Simulation summary

Calculations on Nb2TiGeC4 (P3m1) (on the lattice of Nb2TiSiC4) with MACE-MPA-0 (machine-learned potential) yield an elastic stiffness constant C44 of 40.15 GPa, a Hill-averaged Poisson ratio of 0.393, a longitudinal acoustic velocity (polycrystalline average) of 6.414 km s⁻¹, a v_t (polycrystal) of 2.690 km s⁻¹ and a Debye temperature from elastic constants of 385.5 K. With SevenNet-0 (machine-learned potential), we obtain for V3IrGaTe8 (R3m) an elastic stiffness constant C44 of 13.63 GPa, a Hill-averaged Poisson ratio of 0.365, a longitudinal acoustic velocity (polycrystalline average) of 2.856 km s⁻¹, a v_t (polycrystal) of 1.315 km s⁻¹ and a Debye temperature from elastic constants of 151.4 K. Calculations on Sc3TiPt2 (P4/mmm) with MACE-MPA-0 (machine-learned potential) yield an elastic stiffness constant C44 of 46.38 GPa, an ω_max(Γ) of the simulation cell of 237.1 cm-1, a Hill-averaged Poisson ratio of 0.347, a longitudinal acoustic velocity (polycrystalline average) of 4.282 km s⁻¹, a v_t (polycrystal) of 2.071 km s⁻¹ and a Debye temperature from elastic constants of 262.2 K. Calculations on TiCo4Ni (F-43m) with r²SCAN (remark: doubtful) yield an elastic stiffness constant C44 of 87.07 GPa, a largest single-site spin moment (m_max) of 1.804 μB, a Hill-averaged Poisson ratio of 0.323, a longitudinal acoustic velocity (polycrystalline average) of 6.068 km s⁻¹, a v_t (polycrystal) of 3.101 km s⁻¹ and a Debye temperature from elastic constants of 454.3 K. Calculations on LaPdGa5 (P4/mmm) with PET-OMAD-S (machine-learned potential) yield an elastic stiffness constant C44 of 41.81 GPa, a Hill-averaged Poisson ratio of 0.285, a longitudinal acoustic velocity (polycrystalline average) of 4.211 km s⁻¹, a v_t (polycrystal) of 2.309 km s⁻¹ and a Debye temperature from elastic constants of 287.0 K. With r²SCAN, we obtain for MgZrPdIn (F-43m) an elastic stiffness constant C44 of 51.29 GPa and a Hill-averaged Poisson ratio of 0.381. Calculations on TiV2Mo (Fm-3m) with LDA yield an elastic stiffness constant C44 of 22.81 GPa, a Hill-averaged Poisson ratio of 0.413, a longitudinal acoustic velocity (polycrystalline average) of 5.866 km s⁻¹, a v_t (polycrystal) of 2.254 km s⁻¹ and a Debye temperature from elastic constants of 317.2 K. With PET-OMat-S (machine-learned potential), we obtain for CaGa2Si2 (P-3m1) an elastic stiffness constant C44 of 20.08 GPa, a Hill-averaged Poisson ratio of 0.295, a longitudinal acoustic velocity (polycrystalline average) of 4.837 km s⁻¹, a v_t (polycrystal) of 2.609 km s⁻¹ and a Debye temperature from elastic constants of 312.1 K. Calculations on NbRu2Zn (Fm-3m) with r²SCAN yield an elastic stiffness constant C44 of 113.3 GPa, a Hill-averaged Poisson ratio of 0.328, a longitudinal acoustic velocity (polycrystalline average) of 5.889 km s⁻¹, a v_t (polycrystal) of 2.978 km s⁻¹ and a Debye temperature from elastic constants of 407.6 K. Calculations on YScAl6 (P4/mmm) with PET-MAD-S 1.6 (machine-learned potential) yield an elastic stiffness constant C44 of 66.90 GPa, a Hill-averaged Poisson ratio of 0.181, a longitudinal acoustic velocity (polycrystalline average) of 6.817 km s⁻¹, a v_t (polycrystal) of 4.256 km s⁻¹ and a Debye temperature from elastic constants of 530.6 K. With PET-OMat-S (machine-learned potential), we obtain for BaAgGa (P4/nmm) an elastic stiffness constant C44 of 9.77 GPa, a Hill-averaged Poisson ratio of 0.341, a longitudinal acoustic velocity (polycrystalline average) of 2.385 km s⁻¹, a v_t (polycrystal) of 1.172 km s⁻¹ and a Debye temperature from elastic constants of 126.5 K. Calculations on HfZrGe2O8 (I-4) with PET-MAD-S 1.6 (machine-learned potential) yield an elastic stiffness constant C44 of 79.67 GPa, a Hill-averaged Poisson ratio of 0.310, a longitudinal acoustic velocity (polycrystalline average) of 7.066 km s⁻¹, a v_t (polycrystal) of 3.709 km s⁻¹ and a Debye temperature from elastic constants of 566.0 K. With Stillinger-Weber (force field), we obtain for ordered Cd0.6Zn0.4Te (I-4m2) an elastic stiffness constant C44 of 21.56 GPa, a Hill-averaged Poisson ratio of 0.314, a longitudinal acoustic velocity (polycrystalline average) of 3.547 km s⁻¹, a v_t (polycrystal) of 1.848 km s⁻¹ and a Debye temperature from elastic constants of 194.7 K. Calculations on Li2ZrBr6 (P-31m) with MACE-MPA-0+D3(BJ) (machine-learned potential) yield an elastic stiffness constant C44 of 5.75 GPa and a Hill-averaged Poisson ratio of 0.254. With MACE-MPA-0 (machine-learned potential), we obtain for ordered GaP0.8As0.2 (I-4m2) an elastic stiffness constant C44 of 51.89 GPa, a Hill-averaged Poisson ratio of 0.275, a Vickers hardness H_V from an empirical formula of 6.296 GPa, a longitudinal acoustic velocity (polycrystalline average) of 5.627 km s⁻¹, a v_t (polycrystal) of 3.134 km s⁻¹ and a Debye temperature from elastic constants of 374.1 K. Calculations on V2TiTa2C5 (R3m) with SevenNet-l3i5 (machine-learned potential) yield an elastic stiffness constant C44 of 189.5 GPa, a Hill-averaged Poisson ratio of 0.270, a longitudinal acoustic velocity (polycrystalline average) of 7.350 km s⁻¹, a v_t (polycrystal) of 4.125 km s⁻¹ and a Debye temperature from elastic constants of 630.7 K. Calculations on Ti3Pt2Si (P4/mmm) with PET-OMat-S (machine-learned potential) yield an elastic stiffness constant C44 of 78.51 GPa, a Hill-averaged Poisson ratio of 0.313, a longitudinal acoustic velocity (polycrystalline average) of 5.054 km s⁻¹, a v_t (polycrystal) of 2.639 km s⁻¹ and a Debye temperature from elastic constants of 355.2 K. Calculations on LuRu (Pm-3m) with PBEsol yield an elastic stiffness constant C44 of 51.39 GPa, a Hill-averaged Poisson ratio of 0.319, a longitudinal acoustic velocity (polycrystalline average) of 4.106 km s⁻¹, a v_t (polycrystal) of 2.118 km s⁻¹ and a Debye temperature from elastic constants of 270.4 K. With PET-OMat-S (machine-learned potential), we obtain for CuCrTe2 (R-3m) an elastic stiffness constant C44 of 6.97 GPa and a Hill-averaged Poisson ratio of 0.354. Calculations on CaWO4 (I41/a) with PBEsol yield an elastic stiffness constant C44 of 28.26 GPa, an ω_max(Γ) of the simulation cell of 902.9 cm-1, a Hill-averaged Poisson ratio of 0.342, a longitudinal acoustic velocity (polycrystalline average) of 4.395 km s⁻¹, a v_t (polycrystal) of 2.151 km s⁻¹ and a Debye temperature from elastic constants of 307.2 K. In experiments on it, the C44 is 33.61 GPa (300 K, ultrasound velocities), the Poisson's ratio is 0.29, the longitudinal speed of sound is 4.616 km/s (tetragonal, 293 K, Hill average of single-crystal elastic constants), the transverse speed of sound is 2.465 km/s (tetragonal, 295 K, Hill average of measured adiabatic single-crystal elastic constants) and the Debye temperature is 246.5 K (from elastic constants extrapolated to 0 K, counting 2 ions (Ca, WO4) per formula unit). With HISS+SOC, we obtain for HfNiCuIn (F-43m) an elastic stiffness constant C44 of 94.50 GPa, a Hill-averaged Poisson ratio of 0.303, a longitudinal acoustic velocity (polycrystalline average) of 4.633 km s⁻¹, a v_t (polycrystal) of 2.464 km s⁻¹ and a Debye temperature from elastic constants of 328.7 K. Calculations on Cd2Zn2SSe3 (P3m1) with Stillinger-Weber (force field) yield an elastic stiffness constant C44 of 28.91 GPa, a Hill-averaged Poisson ratio of 0.276, a longitudinal acoustic velocity (polycrystalline average) of 4.529 km s⁻¹, a v_t (polycrystal) of 2.517 km s⁻¹ and a Debye temperature from elastic constants of 287.6 K. Calculations on ScAuTe2 (R-3m) with PBEsol yield an elastic stiffness constant C44 of 3.05 GPa and a Hill-averaged Poisson ratio of 0.396. With MACE-MPA-0 (machine-learned potential), we obtain for Zr2TaSiC4 (P3m1) an elastic stiffness constant C44 of 31.37 GPa, a Hill-averaged Poisson ratio of 0.386, a longitudinal acoustic velocity (polycrystalline average) of 5.764 km s⁻¹, a v_t (polycrystal) of 2.481 km s⁻¹ and a Debye temperature from elastic constants of 342.4 K. With PET-OMAD-S (machine-learned potential), we obtain for La2ScSnN (P4/mmm) an elastic stiffness constant C44 of 48.32 GPa, a Hill-averaged Poisson ratio of 0.312, a longitudinal acoustic velocity (polycrystalline average) of 4.286 km s⁻¹, a v_t (polycrystal) of 2.239 km s⁻¹ and a Debye temperature from elastic constants of 261.3 K. Calculations on Ir5Rh4 (I4/mmm) with PET-MAD-S 1.6 (machine-learned potential) yield an elastic stiffness constant C44 of 204.9 GPa, a Hill-averaged Poisson ratio of 0.236, a longitudinal acoustic velocity (polycrystalline average) of 5.314 km s⁻¹, a v_t (polycrystal) of 3.122 km s⁻¹ and a Debye temperature from elastic constants of 427.3 K. With MACE-MPA-0 (machine-learned potential), we obtain for V3Mn4Ga (R-3m) an elastic stiffness constant C44 of 121.8 GPa, a Hill-averaged Poisson ratio of 0.284, a longitudinal acoustic velocity (polycrystalline average) of 7.031 km s⁻¹, a v_t (polycrystal) of 3.864 km s⁻¹ and a Debye temperature from elastic constants of 557.5 K. With PET-MAD-S 1.6 (machine-learned potential), we obtain for ordered In0.25Ga0.75As0.75Sb0.25 (P3m1) an elastic stiffness constant C44 of 27.35 GPa, a Hill-averaged Poisson ratio of 0.260, a Vickers hardness H_V from an empirical formula of 4.961 GPa, a longitudinal acoustic velocity (polycrystalline average) of 4.328 km s⁻¹, a v_t (polycrystal) of 2.466 km s⁻¹ and a Debye temperature from elastic constants of 276.3 K. Calculations on half-Heusler HfRhAs (F-43m) with GAM yield an elastic stiffness constant C44 of 71.12 GPa, a Hill-averaged Poisson ratio of 0.329, a longitudinal acoustic velocity (polycrystalline average) of 4.400 km s⁻¹, a v_t (polycrystal) of 2.221 km s⁻¹ and a Debye temperature from elastic constants of 279.5 K. With PET-OMat-S (machine-learned potential), we obtain for CaMgGeSiN4 (I-4) (1 + 1 superlattice) an elastic stiffness constant C44 of 111.7 GPa, an ω_max(Γ) of the simulation cell of 803.3 cm-1, a Hill-averaged Poisson ratio of 0.277, a longitudinal acoustic velocity (polycrystalline average) of 7.525 km s⁻¹, a v_t (polycrystal) of 4.179 km s⁻¹ and a Debye temperature from elastic constants of 602.7 K. Calculations on In4Al2N3As3 (P3m1) with PET-MAD-S 1.6 (machine-learned potential) yield an elastic stiffness constant C44 of 30.25 GPa, a Hill-averaged Poisson ratio of 0.344, a longitudinal acoustic velocity (polycrystalline average) of 4.835 km s⁻¹, a v_t (polycrystal) of 2.359 km s⁻¹ and a Debye temperature from elastic constants of 292.6 K. Calculations on SrMgAu2Ge2 (P-3m1) with PET-OMAD-S (machine-learned potential) yield an elastic stiffness constant C44 of 24.14 GPa, a Hill-averaged Poisson ratio of 0.310, a longitudinal acoustic velocity (polycrystalline average) of 3.574 km s⁻¹, a v_t (polycrystal) of 1.875 km s⁻¹ and a Debye temperature from elastic constants of 228.0 K.